{"formula": "K2NaUTe4", "sg": "P2/m, no. 10", "xc": "r²SCAN+rVV10", "calculated least direct gap [eV]": 0.56, "calculated band gap with spin-orbit coupling [eV]": 0.39}
{"formula": "Tl2PbPu3O12", "sg": "C2, no. 5", "xc": "HSE", "calculated least direct gap [eV]": 2.49}
{"formula": "Rb2LiFeF6", "sg": "Fm-3m, no. 225", "xc": "HSE", "calculated least direct gap [eV]": 5.15}
{"formula": "Sr6GeO8", "sg": "Fm-3m, no. 225", "xc": "r²SCAN", "calculated least direct gap [eV]": 2.29}
{"formula": "ZrVBr6", "sg": "P-31m, no. 162", "xc": "HSE", "calculated least direct gap [eV]": 2.48}
{"formula": "YSO", "sg": "Pnma, no. 62", "xc": "HSE", "calculated least direct gap [eV]": 6.36, "calculated band gap with spin-orbit coupling [eV]": 6.07, "lab value": "Y2SiO5 (C2/c): optical gap 6.69 eV (8 K)"}
{"formula": "K2Eu2BiSb", "sg": "P4mm", "xc": "HSE", "calculated least direct gap [eV]": 1.44}
{"formula": "β-cristobalite-like carbon dioxide", "xc": "HSE", "calculated least direct gap [eV]": 10.27}
{"formula": "ilmenite-type ZnTiO3", "sg": "R-3", "xc": "HSE", "calculated least direct gap [eV]": 4.88, "density [g/cm³]": 5.19, "energy above competing phases [meV/atom]": 25, "lab value": "band gap 3.06 eV, density 5.16 g/cm³"}
{"formula": "CuTeBr", "sg": "P4122, no. 91", "xc": "HSE", "calculated least direct gap [eV]": 1.73, "lab value": "CuTeBr (I41/amd): optical gap 1.4 eV (single crystal, 298 K, spectral reflectance)"}
{"formula": "CaNi2PaO6", "sg": "P21, no. 4", "xc": "r²SCAN+U", "calculated least direct gap [eV]": 0.86, "calculated band gap with spin-orbit coupling [eV]": 0.70}
{"formula": "cadmium phosphorus triselenide", "sg": "R-3, no. 148", "xc": "HSE", "calculated least direct gap [eV]": 2.43}
{"formula": "CsReBr6", "sg": "C2/c", "xc": "HSE", "calculated least direct gap [eV]": 0.54}
{"formula": "MgCuP", "sg": "Pnma, no. 62", "xc": "HSE", "calculated least direct gap [eV]": 1.44, "calculated band gap with spin-orbit coupling [eV]": 0.49}
{"formula": "Ga5P3Te3", "sg": "Pmm2", "xc": "HSE", "calculated least direct gap [eV]": 0.50, "calculated band gap with spin-orbit coupling [eV]": 0.32, "calculated least direct gap with spin-orbit coupling [eV]": 0.50}
{"formula": "Sr3Al2O6", "sg": "I4/mmm", "xc": "HSE", "calculated least direct gap [eV]": 3.87, "lab value": "Sr3Al2O6 (Pa-3): band gap 6.3 eV"}
{"formula": "AlGeBr5", "sg": "Cc", "xc": "r²SCAN+rVV10", "calculated least direct gap [eV]": 3.12}
{"formula": "zinc-blende CdSe", "sg": "F-43m", "xc": "HSE", "calculated least direct gap [eV]": 1.52, "calculated band gap with spin-orbit coupling [eV]": 1.39, "calculated least direct gap with spin-orbit coupling [eV]": 1.39, "lab value": "band gap 1.67 eV (zincblende), band gap 1.7 eV (zincblende, 300 K)"}
{"formula": "Li2YNpS4", "sg": "P2/m", "xc": "r²SCAN", "calculated least direct gap [eV]": 0.84, "calculated band gap with spin-orbit coupling [eV]": 0.65}
{"formula": "Mg2SnGeN4", "sg": "Pmn21", "xc": "r²SCANh", "calculated least direct gap [eV]": 2.69, "calculated band gap with spin-orbit coupling [eV]": 2.69, "density [g/cm³]": 4.86, "energy above competing phases [meV/atom]": 19}
{"formula": "ErInSnCl6", "sg": "P312", "xc": "HSE", "remark": "4f levels left out", "calculated least direct gap [eV]": 4.08, "calculated band gap with spin-orbit coupling [eV]": 3.90, "calculated least direct gap with spin-orbit coupling [eV]": 4.02}
{"formula": "TlSe-type thallium indium disulfide", "xc": "r²SCAN+rVV10", "calculated least direct gap [eV]": 1.14, "lab value": "TlInS2 (monoclinic layered, C2/c): smallest direct gap 2.28 eV (300 K, optical measurements)"}
{"formula": "GeTeCl", "sg": "P-1, no. 2", "xc": "HSE", "calculated least direct gap [eV]": 1.03, "calculated band gap with spin-orbit coupling [eV]": 0.49, "calculated least direct gap with spin-orbit coupling [eV]": 0.98}
{"formula": "Al4CON2", "sg": "I-42m, no. 121", "xc": "HSE", "calculated least direct gap [eV]": 3.59, "calculated band gap with spin-orbit coupling [eV]": 3.02}